Simulation summary

HSE06 run on ScIn3S6 in I41/amd finished: computed least direct gap = 1.88 eV, computed band gap with spin-orbit coupling = 1.80 eV, density = 4.08 g/cm³, energy above competing phases = 20 meV/atom
HSE06 run on CH7ClCuN2O6 in Pnma finished: computed least direct gap = 4.24 eV
HSEsol run on Tl2TeBr6 in P4/mnc finished: computed least direct gap = 2.89 eV; vs expt.: optical gap 2.06 eV (optical)
HSE06 run on C14H14CuN4O6 in P-1 finished: computed least direct gap = 2.79 eV